r²SCAN+rVV10 gives K1 Li3 O4 Ti1 (I41/a, #88) a formation energy of -2.56 eV atom⁻¹.
In experiments on NbB2 (P6/mmm), the formation enthalpy is -181 kJ/mol, or -0.625 eV/atom (298 K, direct synthesis calorimetry). DFT-r2SCAN predicts that AlB2-type niobium diboride has a formation energy of -0.75 eV atom⁻¹.
r²SCAN+rVV10 gives Cl1 Gd1 Po1 (P4/nmm, #129) a formation energy of -1.94 eV atom⁻¹.
DFT-r2SCAN predicts that Br2 Cs1 Rb1 (R-3m, #166) has a formation energy of -2.10 eV atom⁻¹.
DFT-r2SCAN gives C4 Hf1 W3 (C2/m, #12) a formation energy of -0.17 eV atom⁻¹.
MS1 predicts that Ag1 La2 Si3 (P-6m2, #187) has a formation energy of -0.55 eV atom⁻¹.
DFT-r2SCAN predicts that Se1 Te4 Zn5 (I-4, #82) has a formation energy of -0.61 eV atom⁻¹.
DFT-r2SCAN predicts that Fe6 Ta7 (R-3m, #166) has a formation energy of -0.09 eV atom⁻¹.
DFT-r2SCAN predicts that Cd2HgMgTe4 (Cm) has a formation energy of -0.59 eV atom⁻¹.
DFT-r2SCAN gives Au1 Ge2 In6 (P-62m, #189) a formation energy of 0.01 eV atom⁻¹.
DFT-HSE06 gives PbSnS3 (Cmcm) a formation energy of -0.46 eV atom⁻¹.
DFT-r2SCAN gives B4 Os1 Ti3 (Pmmm, #47) a formation energy of -1.03 eV atom⁻¹.